The measured electron affinity of cesium is 0.47 eV.

The element lead has an electron affinity of 0.36 eV.

The electron affinity of the boron atom is 0.28 eV.

The electron affinity of indium is 0.38 eV.